Computed values

r²SCAN run on Ti4WAl2C3 (titanium tungsten aluminum carbide) (space group R3m, no. 160), neutral missing Ti atom (site 1 of 4), 40-site supercell finished: mean outward displacement of first-shell atoms from the defect site = 0.048 Å, maximum change in position of a host atom = 0.089 Å
r2SCAN+rVV10 with HSE06 band edges run on AgZnInSe3 (silver zinc indium selenide) (space group Cm, no. 8), In antisite on the Zn site finished: (+1/0) charge transition level above the VBM = 0.94 eV, (+1/0) charge transition level below the CBM = 0.01 eV
r²SCAN run on Ta-W-Ir compound TaWIr2 (space group Pmma, no. 51) finished: shortest W–W distance = 2.70 Å, shortest W–Ir distance = 2.71 Å, shortest Ta–Ir distance = 2.76 Å
r²SCAN run on Hf-Ta-Cu-Tl compound Hf4TaCu3Tl (space group Cmcm, no. 63) finished: calculated band gap = 0.00 eV
r2SCAN + spin-orbit coupling run on Ca3AsP (space group P2_1/c, no. 14), holes (remark: The undoped crystal's own electrons and holes change the coefficient by 10 μV/K or more up to 10¹⁸ per cm³ at 900 K, and the second set's often at heavier doping and lower temperature too. Those values hang on the gap, and on giving electrons and holes the same relaxation time. r2SCAN usually makes a gap too narrow. HSE06 gives these bands a gap of 1.48 eV) finished: maximum power factor per unit relaxation time (PF/τ) for Seebeck magnitudes ≥ 100 μV/K at 300 K = 7.5 ×10¹⁰ W/(m K² s)
r²SCAN run on Zr-Fe-Ag compound Zr6Fe2Ag (space group Immm, no. 71) finished: mean atomic volume = 20.0 Å³/atom
r²SCAN run on CaSO3 (space group Ama2, no. 40) finished: C44 = 19.3 GPa, C55 = 45.3 GPa, C66 = 24.3 GPa
r2SCAN+rVV10 run on CdInI3 (cadmium indium iodide) (space group C2/m, no. 12) finished: convex hull distance ΔE_hull = 53 meV per atom, cohesive energy = 2.25 eV atom⁻¹, density ρ = 5.04 g/cm3, formation energy with SOC = -0.567 eV atom⁻¹
GGA-PBEsol run on Nb-W compound NbW4 (space group I4/m, no. 87) finished: mean atomic volume = 16.0 Å³/atom
r²SCAN run on K4ThMo4O16 (potassium thorium molybdenum oxide) (space group I4_1/a, no. 88), (100) slab, outermost layer O (out of MoO), subsurface K, O, Mo (out of MoO) and 2 O, from the bulk band edges finished: CBM depth below vacuum = 2.73 eV
revPBE+D3 run on B2 NiAl (space group Pm-3m, no. 221) finished: bulk modulus B = 180 GPa [measured: bulk modulus 158 GPa]
PET-OMat-S (machine-learned potential) run on Y2NiSnO6 (yttrium nickel tin oxide) (space group P4/mmm, no. 123) finished: mean atomic volume = 12.4 Å³/atom